DFT results

crystal	space group	system	theory	remark	result	measured
ScAsS	P3m1, #156	-	DFT (r2SCAN)	-	average volume per atom 21 Å^3/atom	-
CoSi	C2/m, #12	constrained to the PtSi lattice	SCAN	-	D(E) averaged from about 0.2 eV below to about 0.2 eV above E_F 0.724 states/eV per atom; average electron speed at the Fermi level 3.759 10⁵ m/s	-
BaZn2(SeO3)2Cl2	R-3m, #166	-	DFT (r2SCAN)	-	average volume of barium atoms by Bader partitioning 25.9 Å^3; average volume of zinc atoms by Bader partitioning 10.5 Å^3; average volume of selenium atoms by Bader partitioning 14.8 Å^3; average volume of chlorine atoms by Bader partitioning 26.5 Å^3; average volume of oxygen atoms by Bader partitioning 14.5 Å^3	-
HfZr2AlN	Cmcm	-	vdW-DF3-opt2	-	computed electronic band gap 0.0 eV	-
HgRu(SO4)2	P-1, #2	-	DFT (r2SCAN)	-	unsigned on-site spin magnetic moment (Hg, w/ SOC) 0.32 μB; unsigned on-site spin magnetic moment (Ru, w/ SOC) 0.68 μB	-
Y3Rh2Pd	P4/mmm, #123	-	DFT (r2SCAN)	-	stiffness matrix element C11 142 GPa; stiffness matrix element C12 101 GPa; stiffness matrix element C13 84.8 GPa; stiffness matrix element C33 159 GPa; stiffness matrix element C44 35.8 GPa; stiffness matrix element C66 32.6 GPa	-
Bi14Mo5O36	C2, #5	(100) surface plane, O termination above Bi, from the bulk band edges	DFT (r2SCAN)	-	E_vac − E_VBM 6.4 eV	-
W2MnPtNi2	P4mm, #99	(100)-plane biaxial strain: +1.6%	AM05	-	total magnetic moment per atom 0.0 μ_B/atom	-
NaLi2TiBr6	P1	-	r2SCAN+U+rVV10	-	E_hull 25 meV per atom; calculated density 3.76 g cm⁻³	-
CaYO2Cl	C2/m, #12	-	DFT (r2SCAN)	-	E_hull 29 meV per atom; cohesive energy 6.02 eV atom⁻¹; calculated density 3.45 g cm⁻³	-
Rb2UNpN4	P2/m, #10	-	DFT (r2SCAN)	-	average volume per atom 18 Å^3/atom	-
HgCd(SCN)4	I-4	-	hybrid DFT (HSE06)	-	computed electronic band gap 3.6 eV	band gap 3.27 eV
aluminate sodalite Ca4Al6WO16	I-43m, #217	-	vdW-DF3-opt2	-	bulk modulus K 85 GPa	Ca4Al6WO16 (sodalite type): bulk modulus 59 GPa
γ-Nb4N3	I4/mmm	W substituting for Nb (5-fold site), 1 in 20	DFT (r2SCAN)	-	ΔE_sub 2.0 eV	-
PbClF(001)/Li3P(10-11) junction	-	-	r2SCAN+rVV10	-	W_sep 0.731 J m⁻²; shortest nearest-neighbor distance across the interface 2.36 Å; potential step due to the interface dipole 1.88 eV	-
Y2PtSe	R-3m	-	DFT (r2SCAN)	-	imaginary part of the interband dielectric function at 0.5 eV 48; imaginary part of the interband dielectric function at 0.75 eV 25; imaginary part of the interband dielectric function at 1 eV 13; imaginary part of the interband dielectric function at 1.25 eV 10; imaginary part of the interband dielectric function at 1.5 eV 11; imaginary part of the interband dielectric function at 2 eV 5.5	-
amorphous Ge7Se93	-	-	r2SCAN+rVV10	a learned potential made the glass; this method failed its lab check; its conductivities tend to be low	Allen–Feldman thermal conductivity κ_AF at 300 K 0.133 W m⁻¹ K⁻¹; thermal diffusivity coefficient at 300 K 0.105 mm²/s	-
KPb2PuBr8	P2/m, #10	-	r2SCAN+rVV10	-	E_hull 66 meV per atom; cohesive energy 3.35 eV atom⁻¹; calculated density 5.07 g cm⁻³; DFT+SOC formation energy -1.397 eV atom⁻¹	-
Cu2ZnGeS4	I-4, #82	constrained to the Cu2ZnSnS4 lattice	hybrid DFT (HSE06)	-	computed direct band gap 1.642 eV	unstrained Cu2ZnGeS4 (I-4): band gap 2.07 eV (300 K, optical transmission)
Ag2HgGeS4	I-42m, #121	(112) surface plane, S termination above Ag2HgGe and, on the other side, 3 S termination above Ag2HgGe	DFT (r2SCAN)	-	average surface energy 0.40 J m⁻²; position of filled surface states above the valence band edge 0.19 eV; average isotropic surface stress (positive = tensile) 0.1 N/m	-
TiW7	P4/mmm, #123	-	PBEsol + SOC	-	maximum phonon energy 38 meV	-
Ag4SnSb	P4/mmm, #123	-	hybrid DFT (HSE06)	-	average volume per atom 21 Å^3/atom	-
RbNaS	P4/nmm, #129	Ag(Na) center, substituted fraction x = 1/8	WC	doubtful: it includes the strain energy of another functional's geometry	ΔE_sub 1.5 eV	-
SrBiO2Br	P21/m, #11	(010) surface plane, 8.5 Å thick	TASK	-	surface electron affinity χ 1.3 eV	-